First-principles data

| Formula | Symmetry | Case | Method | Remark | Result | observed |
|---|---|---|---|---|---|---|
| Ba2Fe3CuGa10 | Cm, monoclinic | - | PBEsol+DMFT | - | Sommerfeld coefficient γ 47.39 mJ/(mol K²) | - |
| Sc2NiGa8 | P4/mmm, tetragonal | - | first-order quasi-harmonic phonons in HSE06 (with r2SCAN's k-mesh correction) | - | HSE06 direction-averaged linear CTE at 300 K 16.9 10⁻⁶/K; HSE06 average coefficient of linear thermal expansion between 300 and 1000 K 17.7 10⁻⁶/K; HSE06-calculated mean Grüneisen constant at 300 K 1.84; HSE06 thermal pressure coefficient at 300 K 4.40 MPa/K; KR (300 K, HSE06) 82.9 GPa; HSE06 isobaric heat capacity at 300 K 270 J/(mol K) | - |
| Tl2PbHfS4 | C2/c, monoclinic | - | r2SCAN+rVV10 | - | Cv(50 K) 89.6 J/(mol K); Cv(100 K) 140.8 J/(mol K); Cv(200 K) 179.2 J/(mol K); Cv(298 K) 189.6 J/(mol K); Cv(600 K) 196.8 J/(mol K); Cv(1000 K) 198.4 J/(mol K) | - |
| Bi2IrO6 | Pc, monoclinic | - | r²SCAN | - | Cv(50 K) 43.2 J/(mol K); Cv(100 K) 89.1 J/(mol K); Cv(200 K) 151.2 J/(mol K); Cv(298 K) 181.8 J/(mol K); Cv(600 K) 211.5 J/(mol K); Cv(1000 K) 219.6 J/(mol K) | - |
| Ca2In3Sn | Pmm2, orthorhombic | - | r²SCAN | - | E above hull 118 meV per atom; cohesive energy per atom 2.90 eV/atom; DOS(EF) 0.47 per eV per atom; bare electronic specific heat coefficient γ 6.60 mJ/(mol K²); volumetric mass density 5.59 g cm⁻³; spin-orbit-corrected formation energy per atom -0.468 eV/atom | - |
| Nb6NiSn2 | P-62m, hexagonal | - | r²SCAN | - | E above hull 108 meV per atom; cohesive energy per atom 5.66 eV/atom; DOS(EF) 0.59 per eV per atom; bare electronic specific heat coefficient γ 12.60 mJ/(mol K²); volumetric mass density 8.59 g cm⁻³; spin-orbit-corrected formation energy per atom -0.130 eV/atom | - |
| AgCu3 | Pmmm, orthorhombic | - | GGA-PBEsol | - | lowest zone-centre optic mode frequency (negative when imaginary) 110.4 1/cm; average linear thermal expansion coefficient at 300 K 15.05 10⁻⁶/K; Grüneisen constant γ at 300 K 2.149; isobaric heat capacity Cp at T = 300 K 98.56 J/(mol K); S at 298.15 K 139.64 J/(mol K) | - |
| Ca4NiCo3 | Pmm2, orthorhombic | - | PBEsol+DMFT | - | Sommerfeld coefficient γ 78.184 mJ/(mol K²) | - |
| PtZnGe | P4/nmm, tetragonal | - | r²SCAN | - | E above hull 80 meV per atom; cohesive energy per atom 4.02 eV/atom; DOS(EF) 0.28 per eV per atom; bare electronic specific heat coefficient γ 1.98 mJ/(mol K²); volumetric mass density 11.78 g cm⁻³; spin-orbit-corrected formation energy per atom -0.329 eV/atom | - |
| CuGaGeP3 | C2, monoclinic | - | a learned potential, harmonic, at constant volume, without any electrons' part, on a structure that the potential relaxed and DFT didn't | - | harmonic heat capacity at 298 K by a learned potential 130.2 J/(mol K) | - |
| MgCoGa | I4mm, tetragonal | - | r²SCAN | - | E above hull 123 meV per atom; cohesive energy per atom 3.17 eV/atom; DOS(EF) 0.36 per eV per atom; bare electronic specific heat coefficient γ 2.58 mJ/(mol K²); volumetric mass density 5.85 g cm⁻³ | - |
| Gd3Os2O10 | P-1, triclinic | - | r²SCAN | - | E above hull 18 meV per atom; cohesive energy per atom 6.25 eV/atom; DOS(EF) 0.20 per eV per atom; bare electronic specific heat coefficient γ 7.0 mJ/(mol K²); volumetric mass density 9.18 g cm⁻³; spin-orbit-corrected formation energy per atom -2.468 eV/atom | - |
| NbGe2 (niobium digermanide) | Fddd, orthorhombic | - | PBEsol+DMFT | - | Sommerfeld coefficient γ 2.850 mJ/(mol K²) | NbGe2 (P6222): Sommerfeld coefficient = 7.35 mJ/(mol K²) (by heat capacity, on a single crystal) |
| Ge2SeS3 | Cm | - | r2SCAN+rVV10 | - | Cv(50 K) 45.6 J/(mol K); Cv(100 K) 79.8 J/(mol K); Cv(200 K) 118.2 J/(mol K); Cv(298 K) 133.2 J/(mol K); Cv(600 K) 145.2 J/(mol K); Cv(1000 K) 148.2 J/(mol K) | - |
| Ni6Zn2C(111) surface | Fm-3m, cubic | t_film = 12.5 Å | PBEsol+DMFT | - | Sommerfeld coefficient γ 13.815 mJ/(mol K²) | - |
| Mn7Pt | P4/mmm, tetragonal | - | PBEsol+DMFT | not the ground state | Sommerfeld coefficient γ 79.592 mJ/(mol K²) | - |
| Ca2Ir2Zn3In | Cm, monoclinic | - | r²SCAN | - | E above hull 68 meV per atom; cohesive energy per atom 3.57 eV/atom; DOS(EF) 0.39 per eV per atom; bare electronic specific heat coefficient γ 7.28 mJ/(mol K²); volumetric mass density 8.11 g cm⁻³; spin-orbit-corrected formation energy per atom -0.402 eV/atom | - |
| LaMgBi2 | P4/nmm, tetragonal | - | r2SCAN+rVV10 | - | E above hull 48 meV per atom; cohesive energy per atom 3.53 eV/atom; DOS(EF) 0.36 per eV per atom; bare electronic specific heat coefficient γ 3.36 mJ/(mol K²); volumetric mass density 8.10 g cm⁻³; spin-orbit-corrected formation energy per atom -0.725 eV/atom | - |
| Li2PbGeS4 | I-42m, tetragonal | - | PBEsol, harmonic | - | edge ratio ν_high/ν_low of the lowest-frequency vibrational band gap calculated with PBEsol (1 if no gap opens) 1.35; harmonic ZPVE at the GGA-PBEsol level 40.4 meV per atom; phonon entropy at 298 K calculated with the PBEsol functional 248.8 J/(mol K) | - |
| NbPtAuZn | P4mm, tetragonal | - | r²SCAN | - | E above hull 31 meV per atom; cohesive energy per atom 4.69 eV/atom; DOS(EF) 0.49 per eV per atom; bare electronic specific heat coefficient γ 4.60 mJ/(mol K²); volumetric mass density 14.43 g cm⁻³; spin-orbit-corrected formation energy per atom -0.440 eV/atom | - |
| Sc5P4Se | I4/m, tetragonal | - | r²SCAN | - | E above hull 4 meV per atom; cohesive energy per atom 5.40 eV/atom; DOS(EF) 0.20 per eV per atom; bare electronic specific heat coefficient γ 4.7 mJ/(mol K²); volumetric mass density 3.72 g cm⁻³ | - |
| ZrVF6 | Fm-3m | - | r2SCAN+U | - | vibrational entropy at 50 K 20.0 J/(mol K); vibrational entropy at 100 K 64.8 J/(mol K); vibrational entropy at 200 K 146.4 J/(mol K); vibrational entropy at 298 K 208.8 J/(mol K); vibrational entropy at 600 K 335.2 J/(mol K); vibrational entropy at 1000 K 433.6 J/(mol K) | - |
| MnAl6 | Cmcm | - | r²SCAN | - | equilibrium volume at 300 K 15.46 Å^3/atom; crystal density (300 K) 3.33 g cm⁻³; B_static 90 GPa; bulk modulus B at 0 K 88 GPa; bulk modulus B at 300 K 85 GPa; Cp at 300 K 159.6 J/(mol K) | density = 3.307 g/cm³ (X-ray) |
| Na4CeNp3N8 | R-3m, rhombohedral | - | r²SCAN | - | cohesive energy per atom 4.85 eV/atom; DOS(EF) 0.26 per eV per atom; bare electronic specific heat coefficient γ 9.9 mJ/(mol K²); volumetric mass density 7.37 g cm⁻³; spin-orbit-corrected formation energy per atom -1.154 eV/atom | - |